1. cubic Cu<sub>7</sub>AsS<sub>6</sub> [P2<sub>1</sub>3]: r2SCAN crystal density 5.11 g/cm³, decomposition energy (negative if stable) 103 meV/atom, cohesive energy per atom 3.60 eV atom⁻¹
2. triclinic SrSiO<sub>3</sub> [P-1], calculated at 600 K: r2SCAN κ<sub>lat</sub> 1.5 W m-1 K-1, κ<sub>L</sub> (isotopically pure) 1.5 W m-1 K-1, lattice contribution to the thermal conductivity with 100 nm grains 1.3 W m-1 K-1, lattice component of thermal diffusivity 0.57 mm²/s, volumetric heat capacity at constant volume 2.59 MJ/(m³ K), specific-heat-weighted anharmonic phonon linewidth in percent of frequency 4.3
3. trigonal MnTlAs<sub>3</sub>S<sub>6</sub> [P31c]: HSE06 computed minimum direct energy gap 2.51 eV, computed E<sub>g</sub> (with SOC) 2.45 eV
4. NaAgZnS2 [P3m1]: PBEsol formation energy -0.61 eV atom⁻¹
5. orthorhombic CN [Pnnm], calculated at 600 K: r2SCAN cubic-to-harmonic force ratio in percent at classical thermal displacements 11, 4ph percentage of the scattering rate of heat-carrying modes 3, tunnelling contribution as a percentage of thermal conductivity 0.00
6. tetragonal In<sub>2</sub>CuAgS<sub>4</sub> [I-42m]: r2SCAN Fröhlich α (electrons) 0.196, electron polaron binding energy 6.6 meV, effective mass of the electron polaron 0.090 m_e, α<sub>h</sub> 0.539, binding energy of the hole polaron 18 meV, average LO phonon energy 33 meV
7. monoclinic NbTaLaCsO<sub>7</sub> [Pc]: r2SCAN crystal density 6.34 g/cm³, cohesive energy per atom 6.70 eV atom⁻¹
8. Y5SeS4 [C2/m]: r2SCAN interband part of Im ε(ω) at a photon energy of 0.5 eV 64, interband part of Im ε(ω) at a photon energy of 0.75 eV 20, interband part of Im ε(ω) at a photon energy of 1 eV 8.5, interband part of Im ε(ω) at a photon energy of 1.25 eV 4.9, interband part of Im ε(ω) at a photon energy of 1.5 eV 3.1, interband part of Im ε(ω) at a photon energy of 2 eV 1.9
9. Hf2SbSe2 [R-3m]: r2SCAN+rVV10 mean atomic volume 24.9 A^3/atom
10. hexagonal CrSeS [P6<sub>3</sub>mc]: HSE06 computed minimum direct energy gap 0.76 eV
11. orthorhombic Zn<sub>4</sub>AgTi<sub>3</sub> [Pmmm]: r2SCAN net magnetization 0.00 μ_B/atom
12. tetragonal Pt<sub>9</sub>IrFe<sub>2</sub> [P4/mmm]: r2SCAN N(E<sub>F</sub>) including spin-orbit coupling 0.94 per eV per atom, cohesive energy with SOC 5.31 eV atom⁻¹
13. orthorhombic ScSr<sub>3</sub>P<sub>3</sub> [Pnma], calculated at 300 K: r2SCAN+rVV10 single-grain lattice thermal conductivity κ<sub>l</sub> (a axis, 100 nm grain) 1.1 W m-1 K-1, b-axis κ<sub>ph</sub> within one 100 nm crystallite 2.5 W m-1 K-1, c-axis κ<sub>ph</sub> within one 100 nm crystallite 1.4 W m-1 K-1
14. monoclinic HfTlS<sub>2</sub>F [P2<sub>1</sub>/m], (100) facet, 15.0 Å thin film: HSE06 surface ionization potential (IP) 6.58 eV
15. hexagonal CoSrOSe [P6<sub>3</sub>mc]: r2SCAN rigidity modulus 31.3 GPa, E 80.6 GPa, ν 0.29, crystal density 5.01 g/cm³, B 62.7 GPa, universal anisotropy 0.08
16. In0.1875Ga0.8125As0.6875Sb0.3125/Al0.625Ga0.375As0.625Sb0.375 on InP(001): HSE06 with spin–orbit coupling ΔE<sub>c</sub> (second layer relative to the first layer) 0.706 eV, ΔE<sub>v</sub> (first layer relative to the second layer) 0.265 eV, computed energy gap of the first layer 0.569 eV, computed energy gap of the second layer 1.54 eV
17. Ni2Se3 [R-3c]: HSE06 max. abs. magnetic moment per Ni atom (within atomic spheres) 1.03 Bohr magnetons
18. tetragonal Ni<sub>4</sub>Ti<sub>4</sub>Ge<sub>7</sub> [I4/mmm]: r2SCAN K<sub>0</sub> 160 GPa
19. monoclinic CrMgF<sub>5</sub> [C2/c]: HSE06 optical permittivity ε<sub>opt</sub> 2.18, refractive index (RI) 1.48, Δn 0.017, sub-bandgap reflectance 0.037, electronic polarizability volume 5.64 Å³ per formula unit
20. monoclinic Zn<sub>3</sub>PdMg [P2<sub>1</sub>/m]: r2SCAN mean atomic volume 15.7 A^3/atom
21. monoclinic CsSbBr<sub>6</sub> [C2/m]: r2SCAN+rVV10 DOS effective mass m<sub>d</sub>* of the conduction band 0.51 m_e, N<sub>c</sub> at 300 K 9.1e+18 cm^-3, energy of the next conduction band above the lowest one 3.77 eV, effective mass of a hole (m*<sub>h</sub>) 2.3 m_e, effective hole mass for density of states calculations 5.7 m_e, effective density of states in the valence band at 300 K 3.5e+20 cm^-3
22. monoclinic GaPt<sub>3</sub>Ni<sub>8</sub> [Cm]: r2SCAN per-atom electron population of the occupied Ni(3d) states 8.8, barycentre of the filled part of the Ni 3d band referenced to the Fermi energy -2.12 eV, per-atom electron population of the occupied Pt(5d) states 9.0, barycentre of the filled part of the Pt 5d band referenced to the Fermi energy -3.92 eV, per-atom electron population of the occupied Ga(4s) states 1.2, barycentre of the filled part of the Ga 4s band referenced to the Fermi energy -7.83 eV
23. orthorhombic Li<sub>5</sub>NIBr [Imm2]: r2SCAN shifted to the HSE06 gap direct absorption onset at α = 1 μm⁻¹ 3.60 eV, computed offset of the absorption onset above the band gap 0.22 eV, direct absorption onset at α = 10 μm⁻¹ 4.04 eV, optical absorption coefficient for vertical transitions at a wavelength of 589 nm 0.00 per μm, limiting efficiency of a 0.5-micrometre-thick solar cell based on the direct absorption spectrum 0.8 %
24. orthorhombic K<sub>2</sub>C<sub>3</sub>O<sub>3</sub>N<sub>3</sub>H [Cmcm]: HSE06 computed E<sub>gap</sub> 5.89 eV [experiment: optical gap 4.94 eV (UV absorption cut-off edge)]